First-principles data

PBEsol gives Ba4Zn (I4/mmm) a lowest optical phonon at the zone centre (negative if imaginary) of 28.18 cm⁻¹.
r2SCAN gives LaScNi2Sn2 (P-3m1) (remark: metallic, and in good metals electrons carry most of the heat) an electronic thermal conductivity by Wiedemann Franz at 300 K of 25 W/(m K), a bulk over shear modulus of 1.90, a longitudinal sound speed of 4.71 km/s, a transverse sound speed of 2.62 km/s, a mean sound speed of 2.91 km/s, a Debye temperature of 315 K and a minimum lattice thermal conductivity of 0.73 W/(m K).
r2SCAN+rVV10 gives Cs3Ac2NpS6 (C2/m) a mean electron effective mass of 0.54 electron masses.
r2SCAN+rVV10 predicts that Ni2VSe3 (P21/m) has a states at the Fermi level of 0.49 per eV per atom.
r2SCAN predicts that MgCu2-type ScAl2 has a resistivity rise at 300 K of 0.40 % per K, a resistivity at 77 K of 1.5 μΩ cm, a resistivity of 8nm wire along best of three axes at 300 K of 32 μΩ cm, a current weighted mean free path at 300 K of 9.5 nm, a Drude lifetime at 300 K of 17 fs and an electronic thermal conductivity by Wiedemann Franz at 300 K of 45 W/(m K).
r2SCAN predicts that SmPt2Si2 (P4/nmm) has an electrons per atom (filled shells, Sm 5d) of 2.3, a band centre from the Fermi level (filled shells, Sm 5d) of -2.91 eV, an electrons per atom (filled shells, Pt 5d) of 8.9, a band centre from the Fermi level (filled shells, Pt 5d) of -4.49 eV, an electrons per atom (filled shells, Si 3p) of 2.8 and a band centre from the Fermi level (filled shells, Si 3p) of -4.23 eV.
r2SCAN predicts that MoPd3Pt4 (I4/mmm) has a resistivity times mean free path along worst axis of 13.9 ×10⁻¹⁶ Ω m² and a spin polarisation of current of 6 %.
r2SCAN gives ordered NbAs0.4P0.6 (P-6m2) (remark: doubtful) a resistivity at 300 K of 27 μΩ cm.
HSE06 predicts that TiS (titanium monosulphide) (P-6m2) has a density of states within about 0.2 eV of the Fermi level of 0.098 states/eV per atom.
r2SCAN predicts that Co2Zn (C2/m) has a nearest neighbours (Co–Co) of 2.43 Å and a nearest neighbours (Co–Zn) of 2.51 Å.
r2SCAN+rVV10 with HSE06 band edges gives F-43m GaAs(110) on F-43m GaP(110) a valence offset (film less substrate) of 0.605 eV and a conduction offset (film less substrate) of -0.302 eV.
r2SCAN with HSE06 band edges gives Mg on Ga2AsSb(110) (remark: this method failed a lab check: a barrier's change between two contacts on one III–V crystal; this method failed a lab check: a barrier's change between two nitrides or other such compounds on Si or Ge) an electron barrier of 0.0638 eV and a hole barrier of 0.348 eV.
TM gives Ta3PdSi3 (C2/m) a computed band gap of 0.0 eV.
PBEsol predicts that Ta2S5 (Cmmm) has a lowest optical phonon at the zone centre (negative if imaginary) of -69.67 cm⁻¹.
r2SCAN gives ordered Ge0.125Si0.875 (12-2) (P1) (remark: may be polar) a surface energy of 1.6 J/m².
r2SCAN gives Sc4MgAgGa2 (R-3m) a plasma frequency of 2.58 eV, a rms Fermi velocity of 2.53 ×10⁵ m/s, a resistivity times mean free path of 20.1 ×10⁻¹⁶ Ω m², a lowest plasma frequency of 2.57 eV, a highest plasma frequency of 2.62 eV and a resistivity times mean free path along best axis of 19.6 ×10⁻¹⁶ Ω m².
HSE06@PBE predicts that CaZn2O3 (P3m1) (at 3 GPa) has a computed band gap of 3.0 eV.
r2SCAN predicts that BaCu4O4 (P4/nbm) has a magnetisation of 0.18 T and a spin polarisation at Fermi level of -95 %.
r2SCAN+rVV10 gives CuMoS2 (P-3) a net magnetic moment of 0.0 μB per atom.
r2SCAN predicts that Pb3SnS2Te2 (Cm) has a mean electron effective mass of 0.20 electron masses.
r2SCAN predicts that wurtzite HgTe (P63mc) (on the lattice of CdTe) (remark: without LO-TO splitting) has a highest zone-center phonon frequency of 136 cm⁻¹. In experiments on HgTe (zinc blende, F-43m), the highest zone-centre phonon is 116 cm⁻¹ (film, 1.5 K, resonant Raman scattering).
r2SCAN predicts that Mg2AlSi2 (P4/mbm) has a resistivity times mean free path along worst axis of 15.4 ×10⁻¹⁶ Ω m².
LAK gives NbSnPtS6 (P3m1) (at 4 GPa) a density of states within about 0.2 eV of the Fermi level of 0.254 states/eV per atom.
r2SCAN+U+rVV10 gives V2WBr12 (C2/m) a mean Bader basin volume (V) of 10.2 Å³, a mean Bader basin volume (W) of 12.4 Å³ and a mean Bader basin volume (Br) of 32.9 Å³.